When NiGa2S4 (trigonal layered, P-3m1, Z = 1, diffraction) is measured, the cell volume V is 136.4 Å³. When BaHgGeSe4 (Ama2, 28 atoms per cell, 153 K, diffraction) is measured, the cell volume V is 830.1 Å³.